Calculated properties

- tetragonal CuIn₂AsTe₂ [I4̄m2]: r2SCAN+rVV10 V(300 K) 29.48 A^3/atom, theoretical density at a temperature of 300 K 5.85 g/cm^3, static-lattice bulk modulus 55 GPa, bulk modulus B at 0 K 54 GPa, bulk modulus B at 300 K 53 GPa, isobaric heat capacity at 300 K 145.2 J/(mol K)
- hexagonal CaCuP [P6₃/mmc]: r2SCAN V(300 K) 18.58 A^3/atom, theoretical density at a temperature of 300 K 4.01 g/cm^3, static-lattice bulk modulus 77 GPa, bulk modulus B at 0 K 75 GPa, bulk modulus B at 300 K 73 GPa, isobaric heat capacity at 300 K 70.2 J/(mol K)
- cubic strontium fluoride (SrF2): r2SCAN V(300 K) 16.49 A^3/atom, theoretical density at a temperature of 300 K 4.22 g/cm^3, static-lattice bulk modulus 74 GPa, bulk modulus B at 0 K 72 GPa, bulk modulus B at 300 K 69 GPa, isobaric heat capacity at 300 K 69.9 J/(mol K); vs measured: volume = 16.26 Å³/atom (diffraction), density = 4.24 g/cm³ (293 K), bulk modulus = 71.37 GPa (298 K, ultrasonic pulse superposition), heat capacity = 69.99 J/(mol K) (298.15 K, evaluated compilation)
- L12-ordered Mn₃Ir: r2SCAN V(300 K) 14.06 A^3/atom, theoretical density at a temperature of 300 K 10.54 g/cm^3, static-lattice bulk modulus 140 GPa, bulk modulus B at 0 K 138 GPa, bulk modulus B at 300 K 134 GPa, isobaric heat capacity at 300 K 96.0 J/(mol K); vs measured: density = 11070 kg/m³ (L12 (AuCu3 type))
- Y4C3 [I-43d]: r2SCAN V(300 K) 17.65 A^3/atom, theoretical density at a temperature of 300 K 5.26 g/cm^3, static-lattice bulk modulus 82 GPa, bulk modulus B at 0 K 80 GPa, bulk modulus B at 300 K 78 GPa, isobaric heat capacity at 300 K 150.5 J/(mol K)
- BaLu2O4 [Pnma]: r2SCAN V(300 K) 14.99 A^3/atom, theoretical density at a temperature of 300 K 8.72 g/cm^3, static-lattice bulk modulus 135 GPa, bulk modulus B at 0 K 132 GPa, bulk modulus B at 300 K 129 GPa, isobaric heat capacity at 300 K 150.5 J/(mol K)
- indium antimonide (InSb): r2SCAN+rVV10 V(300 K) 34.85 A^3/atom, theoretical density at a temperature of 300 K 5.64 g/cm^3, static-lattice bulk modulus 46 GPa, bulk modulus B at 0 K 46 GPa, bulk modulus B at 300 K 45 GPa, isobaric heat capacity at 300 K 48.4 J/(mol K); vs measured: volume = 34.12 Å³/atom (diffraction), density = 5.775 g/cm³ (298 K), bulk modulus = 46.6 GPa (300 K, from measured elastic constants), heat capacity = 49.5 J/(mol K) (298.15 K)
- rhombohedral aluminum carbide (Al4C3): r2SCAN V(300 K) 11.59 A^3/atom, theoretical density at a temperature of 300 K 2.95 g/cm^3, static-lattice bulk modulus 171 GPa, bulk modulus B at 0 K 166 GPa, bulk modulus B at 300 K 165 GPa, isobaric heat capacity at 300 K 116.2 J/(mol K); vs measured: volume = 11.42 Å³/atom (diffraction), density = 2.99 g/cm³ (theoretical density), bulk modulus = 233 GPa, heat capacity = 117 J/(mol K) (298 K)
- tetragonal AgCuCdSiS₄ [I4̄]: r2SCAN V(300 K) 20.77 A^3/atom, theoretical density at a temperature of 300 K 4.40 g/cm^3, static-lattice bulk modulus 72 GPa, bulk modulus B at 0 K 71 GPa, bulk modulus B at 300 K 70 GPa, isobaric heat capacity at 300 K 179.2 J/(mol K)
- wurtzite InN [P63mc]: r2SCAN V(300 K) 15.71 A^3/atom, theoretical density at a temperature of 300 K 6.81 g/cm^3, static-lattice bulk modulus 140 GPa, bulk modulus B at 0 K 137 GPa, bulk modulus B at 300 K 136 GPa, isobaric heat capacity at 300 K 39.2 J/(mol K); vs measured: volume = 15.39 Å³/atom (diffraction), density = 6.81 g/cm³ (298 K), bulk modulus = 126 GPa (powder), heat capacity = 41.7 J/(mol K) (298 K)
- calcite-type ScBO3 [R-3c]: r2SCAN V(300 K) 10.12 A^3/atom, theoretical density at a temperature of 300 K 3.41 g/cm^3, static-lattice bulk modulus 170 GPa, bulk modulus B at 0 K 166 GPa, bulk modulus B at 300 K 164 GPa, isobaric heat capacity at 300 K 79.0 J/(mol K); vs measured: volume = 9.93 Å³/atom (diffraction), density = 3.45 g/cm³ (calcite type), bulk modulus = 166 GPa (synchrotron powder XRD in a diamond anvil cell at room temperature)
- Ga3AlO6 [R-3]: r2SCAN V(300 K) 9.46 A^3/atom, theoretical density at a temperature of 300 K 5.83 g/cm^3, static-lattice bulk modulus 239 GPa, bulk modulus B at 0 K 232 GPa, bulk modulus B at 300 K 230 GPa, isobaric heat capacity at 300 K 181 J/(mol K)